Calculated properties

Na2LiSn [F-43m] by r2SCAN, harmonic, at constant volume -> constant-volume heat capacity at 298 K (r2SCAN, harmonic approximation) 95.2 J/(mol K)
Li2Ag4O3 [C2/m, monoclinic] by PBEsol, quasi-harmonic to first order, at constant pressure -> isobaric heat capacity C_p at 300 K (PBEsol) 198.9 J/(mol K)
NaYS2 [R-3m] by DFT-PBEsol -> lowest ω_opt(Γ) (< 0 if imaginary) 128.2 cm-1, mean linear thermal expansivity at 300 K 16.95 10⁻⁶/K, linear thermal expansion coefficient perpendicular to the c axis at 300 K 12.38 10⁻⁶/K, linear expansion coefficient α_∥c at 300 K 26.08 10⁻⁶/K, Gruneisen gamma at 300 K 1.385, isobaric heat capacity C_p at T = 300 K 94.72 J/(mol K)
γ-TiAl, P = 8 GPa by DFT-PBEsol -> lowest ω_opt(Γ) (< 0 if imaginary) 293.4 cm-1, mean linear thermal expansivity at 300 K 7.101 10⁻⁶/K, Gruneisen gamma at 300 K 1.282, isobaric heat capacity C_p at T = 300 K 44.96 J/(mol K), third-law entropy at 298.15 K 44.70 J/(mol K) [measured: TiAl (δ) at ambient pressure: standard entropy 52.3 J/(mol K) (298 K); TiAl (L1_0, P4/mmm) at ambient pressure: linear thermal expansion coefficient 11 10⁻⁶/K]
Mg3B5H21 [Cc] by a learned potential, harmonic, at constant volume, on a structure that the potential relaxed and DFT didn't -> MLIP harmonic C_V(298 K) 293 J/(mol K)
tetragonal CuRh2O4, double counting: following, kelvin: 600 by PBEsol+DMFT at 600 K -> DMFT magnetic-ion character of the band-edge states (lesser of the two edge values, 0 if there is no gap or a broad band defines it) 0.0 %, electronic heat capacity coefficient by DMFT 20.3 mJ/(mol K²)
PtAl [Pnma, orthorhombic] by DFT-PBEsol -> lowest ω_opt(Γ) (< 0 if imaginary) 70.80 cm-1, mean linear thermal expansivity at 300 K 8.844 10⁻⁶/K, Gruneisen gamma at 300 K 1.569, isobaric heat capacity C_p at T = 300 K 46.84 J/(mol K), third-law entropy at 298.15 K 64.02 J/(mol K)
rock-salt ScP by DFT (LDA) -> mean linear thermal expansivity at 300 K 8.878 10⁻⁶/K, Gruneisen gamma at 300 K 1.426, isobaric heat capacity C_p at T = 300 K 44.10 J/(mol K), third-law entropy at 298.15 K 44.66 J/(mol K)
rock-salt LaTe [Fm-3m, cubic] by PBEsol, harmonic, at constant volume -> vibrational heat capacity at 298 K from PBEsol harmonic phonon calculations 48.8 J/(mol K)
TaGa3 [I4/mmm, tetragonal] by PET-OMAD-S (machine-learned potential) -> lowest ω_opt(Γ) (< 0 if imaginary) 95.38 cm-1, mean linear thermal expansivity at 300 K 17.02 10⁻⁶/K, linear thermal expansion coefficient perpendicular to the c axis at 300 K 16.66 10⁻⁶/K, linear expansion coefficient α_∥c at 300 K 17.74 10⁻⁶/K, Gruneisen gamma at 300 K 2.629, isobaric heat capacity C_p at T = 300 K 99.24 J/(mol K)
cotunnite-type CaCl2 [Pnma, orthorhombic] by r2SCAN, harmonic -> edge wavenumber ratio ν_high/ν_low for the first gap in the r2SCAN lattice vibration spectrum (1 in the absence of a gap) 1, vibrational zero-point energy at the r²SCAN level 29.1 meV per atom, r2SCAN phonon entropy S_ph(298 K) 104.1 J/(mol K), constant-volume heat capacity at 298 K (r2SCAN, harmonic approximation) 71.1 J/(mol K) [measured: CaCl2 (Pnnm): standard entropy 105 J/(mol K) (298 K); CaCl2 (orthorhombic C35, Pnnm): heat capacity 72.61 J/(mol K) (298 K)]
enargite-type Cu3SbS4, element: Cu by a learned potential, harmonic, on a structure that the potential relaxed and DFT didn't -> MLIP ratio of the top to the bottom of the first phonon gap (1 if gapless) 1.52, vibrational zero-point energy calculated with a machine learning force field 36.6 meV per atom, S_vib (298 K, MLIP) 259.2 J/(mol K), Cu phonon band center (MLIP) 116 cm-1, one-dimensional root-mean-square displacement of copper at 298 K (MLIP) 0.130 Å [measured: Cu3SbS4 (I-42m): standard entropy 298 J/(mol K) (298 K, EMF)]
SrErMg2 [P4/mmm, tetragonal] by PBEsol, quasi-harmonic to first order, at constant pressure, with the electrons' part, if any -> isobaric heat capacity C_p at 300 K (PBEsol) 101.2 J/(mol K)
w-AlN by DFT-PBEsol -> lowest ω_opt(Γ) (< 0 if imaginary) 235.5 cm-1, mean linear thermal expansivity at 300 K 2.964 10⁻⁶/K, linear thermal expansion coefficient perpendicular to the c axis at 300 K 3.173 10⁻⁶/K, linear expansion coefficient α_∥c at 300 K 2.546 10⁻⁶/K, Gruneisen gamma at 300 K 0.740, isobaric heat capacity C_p at T = 300 K 30.60 J/(mol K) [measured: linear thermal expansion coefficient 4.6 10⁻⁶/K (hexagonal), linear thermal expansion coefficient 5.3 10⁻⁶/K (wurtzite, in the basal plane, 293 to 1073 K, X-ray diffraction), linear thermal expansion coefficient 4.2 10⁻⁶/K (along c, 293 to 1073 K), heat capacity 30.1 J/(mol K) (300 K)]
AlTaO4 [C2/m] by PET-OMAD, quasi-harmonic to first order, at constant pressure (on a structure that the potential relaxed and DFT didn't) -> molar heat capacity C_p at 300 K using a machine-learning force field 107.4 J/(mol K) [measured: heat capacity 97.08 J/(mol K) (polycrystal, 273 K, DSC)]
NaB3O5 [P21] by a learned potential, quasi-harmonic to first order, at constant pressure, on a structure that the potential relaxed and DFT didn't -> molar heat capacity C_p at 300 K using a machine-learning force field 119.7 J/(mol K) [measured: NaB3O5 (phase not stated): heat capacity 121.83 J/(mol K) (298.15 K)]